First-principles data

crystal & space group & case & functional & remark & result & experimental value \\
\hline
MgCaO₂ & R3̄m & biaxial ε∥ = -2.4%, (0001) plane & LDA & - & calculated energy gap 4.2 eV & - \\
lead metastannate/Sr₀.₅Pb₀.₅HfO₃ heterojunction on LaInO₃(001) & - & - & a dielectric-dependent hybrid+SOC & - & valence-band edge of PbSnO₃ above that of Sr₀.₅Pb₀.₅HfO₃ -0.291 eV; calculated Eg(PbSnO₃) 2.99 eV; calculated Eg(Sr₀.₅Pb₀.₅HfO₃) 4.34 eV & - \\
1T'-tantalum ditelluride & C2/m & - & vdW-DF3-opt2 & - & net magnetic moment μ 0.0 μB per atom & - \\
Tl₂HgGeTe₄ & I4̄2m & negative charge carriers (e⁻) & HSE06+SOC & - & 300 K Seebeck coefficient when doped to 1e+18 carriers per cubic centimeter -370 μV K⁻¹; 300 K Seebeck coefficient when doped to 1e+19 carriers per cubic centimeter -184 μV K⁻¹; 300 K Seebeck coefficient when doped to 1e+20 carriers per cubic centimeter -64 μV K⁻¹; 300 K Seebeck coefficient when doped to 1e+21 carriers per cubic centimeter -32 μV K⁻¹ & - \\
(100) Hf₂Zr₂C₃ surface & C2/m & outermost layer half a plane of C, subsurface Zr & r²SCAN & - & vertical relaxation of surface carbon (negative towards the centre of the slab) -0.29 angstrom & - \\
Hf₃SbS₈ & R3̄m & - & r²SCAN+rVV10 & - & Hf-site Vzz 1.59 ×10²¹ V/m²; EFG asymmetry (Hf) 0.52; unsigned quadrupole coupling constant (QCC) of Hf 130 MHz; maximum hafnium nuclear quadrupole resonance (NQR) frequency 27.0 MHz; Sb-site Vzz -3.51 ×10²¹ V/m²; EFG asymmetry (Sb) 0.00 & - \\
(021) CaY₂S₄ surface & Cmmm & - & r²SCAN+rVV10 & - & γ_surf 0.6 J/m^2 & - \\
TlAsSe2 & P21/c & - & vdW-DF2 & - & volume per atom 33 Å³ per atom & volume 27.29 Å³/atom (293 K, diffraction) \\
ordered Ta₀.₂₅Nb₀.₇₅C & Cmmm & - & r²SCAN & - & reflectance trough wavelength 440 nm; reflectance at the local minimum of the reflection spectrum 32 % & - \\
NdMg₂Ni₉ & R3̄m & - & r²SCAN & - & maximum ρλ over the transport axes 17.3 ×10⁻¹⁶ Ω m²; degree of transport spin polarisation 19 % & - \\
MgGeTe₂ & R3̄m & Mg vacancy (VMg) & r²SCAN+rVV10 with HSE06 band edges & Its formation energy is below zero at every Fermi level, so either the crystal takes up this defect in bulk, or a competing phase that would limit it isn't listed & ε(0/-1) − Ev 0.00 eV; Ec − ε(0/-1) 0.63 eV; ε(-1/-2) − Ev 0.00 eV; Ec − ε(-1/-2) 0.62 eV & - \\
Y₃C₂Bi & P6₃/mmc & - & r²SCAN & - & Fermi-level DOS including spin-orbit effects 0.55 per eV per atom & - \\
NaLi2PuCl8 & P-1 & - & r²SCAN+U & - & number of electrons in occupied 6d states per Pu atom 2.4; number of electrons in occupied 5f states per Pu atom 4.8; Pu 5f-band center vs. VBM (occupied states) -2.43 eV; number of electrons in occupied 3p states per Cl atom 5.4; Cl 3p-band center vs. VBM (occupied states) -1.67 eV & - \\
Ca₂RhAu₃Ga₄ & P4̄m2 & - & r²SCAN & - & free-carrier plasma energy without interband screening 4.59 eV; minimum principal-axis bare plasma energy ħω_p,min 3.07 eV; lowest plasmon energy 12.09 eV; plasmonic quality factor −ε1/ε2 at 633 nm 0.67; solar absorptance αs (opaque) 33 %; T_vis of a 10 nm film 30 % & - \\
antiperovskite Fe3RhN & Pm-3m & - & GGA-PBEsol & - & spin-resolved e-ph coupling parameter λ (minority spin) 0.82; minority-spin transport electron-phonon coupling constant 0.85 & - \\
alpha-lithium nitride & - & +2% equibiaxial strain in (0001), other strain components zero & r²SCAN & doubtful: two programs disagree under PBEsol & lowest zone-center optical phonon frequency (negative if imaginary) 67.12 1/cm & - \\